Simulation summary

formula & space group & system & functional & remark & result & expt. \\
\hline
monoclinic rubidium yttrium bismuth oxide Rb$_2$Y$_2$BiO$_6$ & C2/m, #12 & - & r²SCAN & - & magnetic moment 0.09 Bohr magnetons per atom & - \\
rhombohedral MgLa$_2$SiO$_6$ & R$\bar{3}$, #148 & for T = 600 K & r²SCAN & - & frequency at which the normalised accumulated lattice thermal conductivity reaches 50% 123 cm^-1; frequency at which the normalised accumulated lattice thermal conductivity reaches 90% 542 cm^-1 & - \\
Ag2CdSiSe3S & Cm & Ag vacancy, in the growth that favours it most & r2SCAN+rVV10 with HSE06 band edges & - & formation energy at the VBM for charge state 0 0.56 eV; formation energy at the VBM for charge state -1 0.67 eV & - \\
Zr6Zn23Si & Fm-3m & - & r²SCAN & - & interband ε$_2$ at 0.5 eV 70; interband ε$_2$ at 0.75 eV 54; interband ε$_2$ at 1 eV 47; interband ε$_2$ at 1.25 eV 31; interband ε$_2$ at 1.5 eV 28; interband ε$_2$ at 2 eV 24 & - \\
tetragonal La$_2$Rh$_4$PtSn$_3$ intermetallic & P$\bar{4}$m2, #115 & - & r²SCAN & - & real permittivity ε′ at 633 nm -3.2; imaginary part of the relative permittivity at 633 nm 17 & - \\
orthorhombic CsHSi$_2$O$_5$ & Pnma, #62 & hole carriers & r2SCAN+SOC & The holes are so heavy that they may hop rather than move in bands, which the calculation assumes & peak relaxation-time-normalized power factor at 300 K 6.7 ×10¹⁰ W/(m K² s) & - \\
orthorhombic Sr$_2$Pt$_2$Cd intermetallic & Immm, #71 & - & r2SCAN+rVV10 & - & mean atomic volume 24.5 Å³ per atom & volume 24.86 Å³/atom (293 K, diffraction) \\
triclinic Mg$_4$Ag$_3$Ga$_5$ intermetallic & P$\bar{1}$, #2 & - & r²SCAN & - & formation energy per atom -0.08 eV atom⁻¹ & - \\
alpha-VTeO$_4$ & - & for T = 300 K & r2SCAN+U+rVV10 & - & frequency at which the normalised accumulated lattice thermal conductivity reaches 50% 58 cm^-1; frequency at which the normalised accumulated lattice thermal conductivity reaches 90% 244 cm^-1 & - \\
rhombohedral cadmium selenide CdSe & R3m, #160 & -2% [1$\bar{1}$00] uniaxial strain & PBEsol & - & lowest q = 0 optical phonon frequency ν$_{opt}$ (minus sign if imaginary) 23.40 cm^-1 & - \\
tetragonal zirconium vanadium silver nitride Zr$_2$VAgN & P4/mmm, #123 & - & r²SCAN & - & average partial charge on zirconium by Bader partitioning 1.51 e; average partial charge on vanadium by Bader partitioning 0.73 e; average partial charge on silver by Bader partitioning -1.71 e; average partial charge on nitrogen by Bader partitioning -2.03 e & - \\
hexagonal MnAuZn$_4$ intermetallic & P6/mmm, #191 & - & r²SCAN & - & wavelength of the dip in reflectivity 630 nm; reflectance at the dip 59 % & - \\
1T-SnSe$_2$ & - & temperature: 600, bands: hse06, carriers: electrons, doping: 19 & strained cells' levels (r2SCAN, without spin-orbit coupling) & - & conduction-band deformation potential 2.0 eV & - \\
trigonal tantalum niobium nitride TaNbN$_2$ & P321, #150 & neutral Ta-on-Nb antisite defect (6-fold site), 36-atom supercell, referenced to the pure elements & r2SCAN-L & doubtful: it includes the strain energy of another functional's geometry & energy of formation 0.01 eV & - \\
monoclinic V$_2$RuPt$_8$ intermetallic & C2/m, #12 & - & r²SCAN & - & ω$_p$ 3.30 eV; square root of the mean-square Fermi velocity 2.67 ×10⁵ m/s; ρ·λ 13.5 ×10⁻¹⁶ Ω m²; minimum plasma frequency 2.68 eV; largest principal value of ω$_p$ 3.78 eV; ρλ product along the best axis 10.6 ×10⁻¹⁶ Ω m² & - \\
RuOF2 & P21/c & - & HSE06 & - & computed min. direct gap 2.13 eV & - \\
MgRh8 & I4/mmm & - & r²SCAN & - & ω$_p$ 4.39 eV; square root of the mean-square Fermi velocity 2.78 ×10⁵ m/s; ρ·λ 8.00 ×10⁻¹⁶ Ω m²; minimum plasma frequency 4.28 eV; largest principal value of ω$_p$ 4.61 eV; ρλ product along the best axis 7.01 ×10⁻¹⁶ Ω m² & - \\
rhombohedral W$_2$CSe$_2$ & R$\bar{3}$m, #166 & - & r2SCAN+D3(BJ) & - & mean atomic volume 16.9 Å³ per atom & - \\
Al2SnTe & I-42d & - & r2SCAN+rVV10 & - & rigidity modulus 26 GPa; elastic modulus 66 GPa & - \\
trigonal MnTi$_3$C$_2$As$_2$ & P3m1, #156 & - & r²SCAN & - & CIELAB lightness L* 74; CIELAB red-green coordinate a* 2; CIELAB b* 3; chroma C* 3 & - \\
monoclinic TcK$_2$Br$_2$F$_4$ & C2/m, #12 & - & r2SCAN shifted to the HSE06 gap & - & refractive index n for 589 nm light polarised at 22° to the c axis 1.61; refractive index n along [010] at λ = 589 nm 1.64; n (λ = 589 nm, E at 20° to a) 1.91 & - \\
ZrSiO$_4$(100) [I4$_1$/amd] with a Mo(110) [Im$\bar{3}$m] overlayer, fit 4 & - & - & r2SCAN+rVV10 with HSE06 band edges & this method failed a lab check: a barrier's change between two metals on one substrate & n-type Schottky barrier 1.82 eV; p-type Schottky barrier 4.67 eV & - \\
orthorhombic potassium neodymium zinc telluride KNdZnTe$_3$ & Cmcm, #63 & - & r2SCAN+rVV10 & - & ρ$_{calc}$ 5.18 g/cm³; decomposition energy (negative if stable) 25 meV atom⁻¹ & - \\
hexagonal NbZn$_{15}$ intermetallic & P$\bar{6}$m2, #187 & - & r²SCAN & - & mean atomic volume 14.5 Å³ per atom & - \\
CrB-type TaB & - & Nb replacing Ta, site fraction 1/14 & r²SCAN & - & a 3.280 Å; length of lattice vector b 8.694 Å; cell length c 3.154 Å; doped-site bond distance d$_{avg}$, averaged over the 7 nearest neighbours 2.431 Å; relative change in volume per atom 0.115 % & - \\
triclinic SnAu$_2$BaSeS$_3$ & P1, #1 & for T = 300 K & r2SCAN+rVV10 & - & single-grain lattice thermal conductivity κ$_l$ (a axis, 100 nm grain) 0.71 W/(m·K); lattice thermal conductivity along the b axis within a single 100 nm grain 0.70 W/(m·K); c-axis lattice thermal conductivity of a single 100 nm grain 0.68 W/(m·K) & - \\
Sc3TiPt4 & I4/mmm & - & r²SCAN & - & average partial charge on scandium by Bader partitioning 1.68 e; average partial charge on titanium by Bader partitioning 1.58 e; average partial charge on platinum by Bader partitioning -1.65 e & - \\
triclinic Sc$_3$WMn$_8$ intermetallic & P1, #1 & - & r²SCAN & - & minimum Mn–Mn interatomic distance 2.44 Å; NN Sc–Mn separation 2.86 Å; NN W–Mn separation 2.86 Å & - \\
orthorhombic AuGa intermetallic & Pnma, #62 & - & r²SCAN & metallic, and in good metals electrons carry most of the heat & Pugh's ratio B/G 3.58; longitudinal acoustic velocity 3.33 km s⁻¹; transverse sound velocity 1.50 km s⁻¹; mean acoustic wave velocity 1.69 km s⁻¹; Debye temperature T$_D$ 193 K; minimum lattice contribution to the thermal conductivity 0.52 W/(m·K) & - \\
hexagonal Pd$_3$In$_2$ intermetallic & P6$_3$/mmc, #194 & - & r²SCAN & - & unscreened intraband plasma energy 3.38 eV; smallest eigenvalue of the unscreened plasma frequency tensor 3.04 eV; lowest volume plasmon energy E$_p$ 10.49 eV; Q$_{LSP}$ (−ε′/ε″) at 633 nm 0.58; solar absorptivity of the opaque material 34 %; visible light transmittance of a 10 nm film 24 % & - \\
monoclinic vanadium oxide V$_2$O$_5$ & C2/m, #12 & - & r2SCAN+rVV10 & - & average partial charge on vanadium by Bader partitioning 2.32 e; average partial charge on oxygen by Bader partitioning -0.93 e & - \\
tetragonal AlGaFe$_2$Mn$_2$W$_2$ & P$\bar{4}$m2, #115 & - & r²SCAN & - & unscreened intraband plasma energy 3.03 eV; smallest eigenvalue of the unscreened plasma frequency tensor 1.61 eV; lowest volume plasmon energy E$_p$ 21.21 eV; solar absorptivity of the opaque material 42 %; visible light transmittance of a 10 nm film 20 %; width of the energy range where the principal components of Re ε differ in sign 0.00 eV & - \\